Calculated properties

Crystal & Symmetry & Case & Method & Result & measured \\
\hline
Zr$_2$ZnAl$_3$ & R$\bar{3}$m, rhombohedral & - & DFT-PBEsol & wavenumber of the lowest-lying optical phonon at the Brillouin zone centre (negative if imaginary) 123.5 cm-1 & - \\
Be$_3$Hg$_2$ZnS$_6$ & P3m1, trigonal & - & DFT-HSE06 & wavenumber of the lowest-lying optical phonon at the Brillouin zone centre (negative if imaginary) 19.27 cm-1 & - \\
Hg$_3$S$_2$Te & Imm2, orthorhombic & - & DFT (LDA) & wavenumber of the lowest-lying optical phonon at the Brillouin zone centre (negative if imaginary) 20.81 cm-1 & - \\
CdInGaSe$_2$Te$_2$ & C2, monoclinic & -1.2% [001] uniaxial strain & DFT-PBEsol & wavenumber of the lowest-lying optical phonon at the Brillouin zone centre (negative if imaginary) 47.89 cm-1 & - \\
Si$_7$C & Pm, monoclinic & - & DFT-PBEsol & wavenumber of the lowest-lying optical phonon at the Brillouin zone centre (negative if imaginary) 75.96 cm-1 & - \\
Li4CuNBrCl & Imm2 & -0.5% biaxial strain in the (010) plane & DFT-r2SCAN & wavenumber of the lowest-lying optical phonon at the Brillouin zone centre (negative if imaginary) 88.32 cm-1; mean high-frequency relative permittivity 4.109; directionally averaged long-wavelength refractive index 2.027 & - \\
Al2SSe2 & Cc & -1% biaxial strain in the (010) plane & DFT-r2SCAN & wavenumber of the lowest-lying optical phonon at the Brillouin zone centre (negative if imaginary) 74.83 cm-1; mean high-frequency relative permittivity 5.035; directionally averaged long-wavelength refractive index 2.244 & - \\
ordered SnS$_{0.5}$Se$_{0.5}$Te & P3m1, trigonal & - & vdW-DF-cx & wavenumber of the lowest-lying optical phonon at the Brillouin zone centre (negative if imaginary) 26.69 cm-1 & - \\
In$_3$Al$_2$P$_2$Sb$_3$ & R3m, rhombohedral & +3% [1$\bar{1}$00] uniaxial strain & DFT-PBEsol & wavenumber of the lowest-lying optical phonon at the Brillouin zone centre (negative if imaginary) 25.58 cm-1 & - \\
tetragonal PtS & - & (110)-plane biaxial strain: -0.8% & PET-OMat-S (machine-learned potential) & wavenumber of the lowest-lying optical phonon at the Brillouin zone centre (negative if imaginary) 106.4 cm-1 & - \\
K$_2$ZrTeO$_6$ & Fm$\bar{3}$m, cubic & - & LDA+U & wavenumber of the lowest-lying optical phonon at the Brillouin zone centre (negative if imaginary) 120.3 cm-1; mean high-frequency relative permittivity 4.273; directionally averaged long-wavelength refractive index 2.067; birefringence (n$_e$ − n$_o$) 0.000 & - \\
K$_{2}$RbI$_{3}$ & #71 & - & PET-OMat-S (machine-learned potential) & wavenumber of the lowest-lying optical phonon at the Brillouin zone centre (negative if imaginary) 37.89 cm-1 & - \\
ordered AlAs$_{0.2}$Sb$_{0.8}$ & R3m, rhombohedral & - & DFT-r2SCAN & wavenumber of the lowest-lying optical phonon at the Brillouin zone centre (negative if imaginary) 40.93 cm-1; lattice thermal conductivity at 300 K, averaged over x, y and z 37.77 W/(m·K); κ$_{ph}$(300 K) perpendicular to the c axis 42.20 W/(m·K); κ$_l$,avg (300 K, no isotope scattering) 38.81 W/(m·K) & - \\
Ca$_3$Nb$_2$TiO$_9$ & P$\bar{3}$m1, trigonal & - & DFT-PBEsol & wavenumber of the lowest-lying optical phonon at the Brillouin zone centre (negative if imaginary) -130.4 cm-1 & - \\
MoW3O12 & Pm & +0.8% biaxial strain in the (001) plane & DFT-HSE06 & wavenumber of the lowest-lying optical phonon at the Brillouin zone centre (negative if imaginary) -146.6 cm-1 & - \\
Zn$_2$Ge$_2$P$_3$Sb & C2, monoclinic & -2.4% [010] uniaxial strain & PET-MAD-S 1.6 (machine-learned potential) & wavenumber of the lowest-lying optical phonon at the Brillouin zone centre (negative if imaginary) 81.75 cm-1 & - \\
Sr$_2$CdO$_3$ & Immm, orthorhombic & - & DFT-PBEsol & wavenumber of the lowest-lying optical phonon at the Brillouin zone centre (negative if imaginary) 62.98 cm-1; mean high-frequency relative permittivity 4.632; directionally averaged long-wavelength refractive index 2.152 & - \\
Pb$_2$Hg$_3$Te$_5$ & I$\bar{4}$m2, tetragonal & lattice fixed to that of Cd$_2$Hg$_3$Te$_5$ & SevenNet-l3i5 (machine-learned potential) & wavenumber of the lowest-lying optical phonon at the Brillouin zone centre (negative if imaginary) -31.93 cm-1 & - \\
CsSrCO3F & P-6m2 & -0.75% biaxial strain in the (11-20) plane & r2SCAN+D3(BJ)-ATM & wavenumber of the lowest-lying optical phonon at the Brillouin zone centre (negative if imaginary) 92.46 cm-1; mean high-frequency relative permittivity 2.469; directionally averaged long-wavelength refractive index 1.571 & - \\
YRh$_2$NiB & P4/mmm, tetragonal & +1% [100] uniaxial strain & DFT-HSE06 & wavenumber of the lowest-lying optical phonon at the Brillouin zone centre (negative if imaginary) 104.2 cm-1 & - \\
BeZnSeTe & R3m, rhombohedral & - & DFT-PBEsol & wavenumber of the lowest-lying optical phonon at the Brillouin zone centre (negative if imaginary) 60.98 cm-1; lattice thermal conductivity at 300 K, averaged over x, y and z 20.88 W/(m·K); κ$_{ph}$(300 K) perpendicular to the c axis 22.48 W/(m·K); κ$_l$,avg (300 K, no isotope scattering) 22.86 W/(m·K) & - \\
Zr2VFe3 & R-3m & at 12 GPa & MACE-MPA-0 (machine-learned potential) & wavenumber of the lowest-lying optical phonon at the Brillouin zone centre (negative if imaginary) 129.0 cm-1 & - \\
MgPtCuGa & F-43m & - & DFT-HSE06 & wavenumber of the lowest-lying optical phonon at the Brillouin zone centre (negative if imaginary) 92.62 cm-1 & - \\
rutile GeO2 & P42/mnm & +2% uniaxial strain along [110], other dimensions held & r2SCAN+D3(BJ) & wavenumber of the lowest-lying optical phonon at the Brillouin zone centre (negative if imaginary) 171.1 cm-1; mean high-frequency relative permittivity 4.044; directionally averaged long-wavelength refractive index 2.011 & unstrained GeO2 (P42/mnm): electronic permittivity 4.4 (along c); unstrained GeO2 (crystalline, 6-coordinated Ge, P42/mnm): refractive index 2.016 (at 589 nm, mean over crystal directions if anisotropic) \\